Experimental results

Task: give the experimental result for Sr2Ge (Pnma, 12 atoms per cell, diffraction).
Answer: unit cell volume 404 Å³

Q: What unit cell volume has been measured for La2CuO4 (tetragonal K2NiF4 type, I4/mmm, 14 atoms per cell)?
A: 186.9 Å³.

Task: give the experimental result for Na2O (antifluorite, Fm-3m, Z = 4).
Answer: unit cell volume 172 Å³

Q: What unit cell volume has been measured for Y2O2Bi (ThCr2Si2 type, I4/mmm, Z = 2, polycrystal, nominal O content x = 1.2, reductive, powder XRD Rietveld)?
A: 198.4 Å³.

Q: What unit cell volume has been measured for OsAl (B2, Pm-3m, Z = 1)?
A: 26.97 Å³.

Q: What unit cell volume has been measured for Na3OCl (Pm-3m, 5 atoms per cell, 295 K, powder X-ray diffraction)?
A: 90.64 Å³.

Task: give the experimental result for Zr6Al2Fe (P-62m, Z = 1, diffraction).
Answer: unit cell volume 182.6 Å³

Q: What unit cell volume has been measured for MgS (NaCl, Fm-3m, Z = 4, 298 K)?
A: 139.8 Å³.

Task: give the experimental result for C2H3O3 (P21, 32 atoms per cell, 100 K, diffraction).
Answer: unit cell volume 277.2 Å³

Task: give the experimental result for DyBi2ClO4 (P4/mmm, Z = 1, diffraction).
Answer: unit cell volume 132.2 Å³

Q: What unit cell volume has been measured for Cu5H4C5Br13N (P-1, Z = 2, 295 K, diffraction)?
A: 1195 Å³.

Q: What unit cell volume has been measured for KIO4 (tetragonal, H0_4, I41/a, Z = 4)?
A: 413.9 Å³.

Q: What unit cell volume has been measured for CuH4C5NCl (P21/c, 48 atoms per cell, 100 K, diffraction)?
A: 539 Å³.

Task: give the experimental result for TaN (NaCl type, Fm-3m, Z = 4).
Answer: unit cell volume 81.97 Å³

Task: give the experimental result for UGePt (Imm2, Z = 4, diffraction).
Answer: unit cell volume 233.9 Å³

Q: What unit cell volume has been measured for LaC2 (C11, I4/mmm, Z = 2)?
A: 101.3 Å³.

Task: give the experimental result for NdNi4B (Imma, 72 atoms per cell, diffraction).
Answer: unit cell volume 927.3 Å³

Q: What unit cell volume has been measured for ZnSb2O4 (PbPb2O4 type, P42/mbc, Z = 4)?
A: 429.4 Å³.

Q: What unit cell volume has been measured for PuIr2 (Fd-3m, 24 atoms per cell, diffraction)?
A: 424.9 Å³.

Task: give the experimental result for Ba3SmRu2O9 (P63/mmc, Z = 2, diffraction).
Answer: unit cell volume 443.7 Å³

Q: What unit cell volume has been measured for LiCl (NaCl structure, Fm-3m, Z = 4, 298 K)?
A: 135.8 Å³.

Q: What unit cell volume has been measured for PrH12N3O15 (P-1, 62 atoms per cell, 100 K, diffraction)?
A: 626.6 Å³.

Q: What unit cell volume has been measured for GaCuS2 (I-42d, 16 atoms per cell, diffraction)?
A: 300.1 Å³.

Task: give the experimental result for PdSi (Pnma, 8 atoms per cell, powder, X-ray diffraction).
Answer: unit cell volume 118.1 Å³